crystal	symmetry	case	theory	remark	result	expt.
Au4InGaSn2	Imma	-	r2SCAN	-	states at the Fermi level 0.43 per eV per atom	-
Sr2Ir4InSb3	P-4m2	(100) surface, SrIr2InSb termination above SrIr2Sb2	r2SCAN	-	work function 3.82 eV	-
Hf5Co4	C2/m	-	r2SCAN	-	states at Fermi level with spin-orbit coupling 0.76 per eV per atom; cohesive energy with spin-orbit coupling 5.60 eV/atom	-
film of BaCu4S3(010) on NaTmS2(0001)	-	-	r2SCAN+rVV10	-	work of separation 1.06 J/m²; shortest distance across 2.58 Å; interface dipole 1.47 eV	-
BeCdSn2As4	I-42m	(001) surface, half a plane of BeCd termination above 2 As, from the bulk band edges	HSE06	-	surface electron affinity 4.78 eV	-
La6AgGa5	Immm	-	r2SCAN	-	reflectance (450 nm) 58 %; reflectance (550 nm) 61 %; reflectance (633 nm) 60 %; reflectance (650 nm) 60 %	-
CsAlSe2	Ama2	-	N12-SX	doubtful	hole mass (harmonic mean over directions) 2.148 m_e	-
InTe	R-3m	F on Te's site, in the growth that favours it most	r2SCAN+rVV10 with HSE06 band edges	-	formation energy with Fermi level in mid gap 1.15 eV	-
Cr2Rh3Ir3	P-6m2	-	r2SCAN	-	log moment slope with log volume 2.73; hydrostatic bulk modulus 266 GPa	-
Y2ZrO5	Pnma	-	r2SCAN	-	strongest Raman line 408 cm-1; strongest Raman line percent of area 12; strongest Raman line efficiency 46 ×10⁻⁹ per cm per sr; total Raman efficiency 390 ×10⁻⁹ per cm per sr; mean electronic permittivity 4.67	-
non-crystalline silicon titanium lanthanum zirconium oxide (Si0.51Ti0.25La0.18Zr0.06O1.91)	-	-	r2SCAN+rVV10	a learned potential made the glass	electronic dielectric constant 3.26; static dielectric constant 11.7	-
bcc molybdenum	-	-0.5% [110] uniaxial strain	HSE06	-	theoretical band gap 0.00 eV	unstrained Mo (Im-3m): band gap 0 eV (a metal, no gap)
Zr4Au3In	P4/mmm	-	r2SCAN	-	resistivity times mean free path along worst axis 14.9 ×10⁻¹⁶ Ω m²	-
Hg9Zn11Se16S4	I-4	-	r2SCAN+rVV10	-	energy of formation -0.56 eV/atom	-
TcSe3O4	Pm	-	r2SCAN+rVV10	-	mean Bader charge (Tc) 2.57 e; mean Bader charge (Se) 0.28 e; mean Bader charge (O) -0.85 e	-
lithium potassium sulfate (KLiSO4)	P31c	conduction-band electrons	HSE06 + SOC	-	Seebeck coefficient at 300 K (doping 1e+18 per cm³) -427 μV/K; Seebeck coefficient at 300 K (doping 1e+19 per cm³) -234 μV/K; Seebeck coefficient at 300 K (doping 1e+20 per cm³) -81 μV/K	-
Pt3Ni3Ge2Si	P-62m	-	PBEsol	-	lowest optical phonon at the zone centre (negative if imaginary) 76.64 cm⁻¹; resistivity from phonons at 300 K (in the basal plane) 25.92 μΩ cm; resistivity from phonons at 300 K (along c) 20.88 μΩ cm; electron-phonon coupling constant λ 0.296; electrons' mean free path at 300 K 8.450 nm	-
Rb5ScO4	Pmmn	-	r2SCAN	-	mean Bader basin volume (Rb) 26.9 Å³; mean Bader basin volume (Sc) 10.7 Å³; mean Bader basin volume (O) 21.3 Å³	-
C11H23FeN2SSi2	P-1	-	r2SCAN+rVV10	-	electron density of states mass 16 m_e; effective density of conduction states at 300 K 1.6e+21 per cm³; distance to the next conduction band of its spin 0.21 eV; hole mass 36 m_e; hole density of states mass 11 m_e; effective density of valence states at 300 K 9.6e+20 per cm³	-
InGaO3	R-3	Sn_In	r2SCAN with HSE06 band edges	-	transition level above valence band (+1/0) 3.40 eV; transition level below conduction band (+1/0) 0.02 eV	-
K3Au5Pb	Imma	-	r2SCAN	-	states at the Fermi level per eV per atom of its element (Au 5d) 0.043; states at the Fermi level per eV per atom of its element (Pb 6s) 0.077; states at the Fermi level per eV per atom of its element (Pb 6p) 0.45	-
rhombohedral antimony triiodide	-	Cr_Sb	r2SCAN+rVV10 with HSE06 band edges	-	emission width at 300 K (hole capture at charge -1) 0.41 eV	-
Hg5Sb2Br5	P-1	-	r2SCAN+rVV10	-	states at the Fermi level per eV per atom of its element (Hg 5d) 0.005; states at the Fermi level per eV per atom of its element (Sb 5s) 0.037; states at the Fermi level per eV per atom of its element (Sb 5p) 0.22; states at the Fermi level per eV per atom of its element (Br 4p) 0.042	-
MgTiPd2Sb2	I-42d	-	r2SCAN	-	electrons per atom (filled shells, Sb 5p) 4.0; band centre from the valence band top (filled shells, Sb 5p) -3.48 eV	-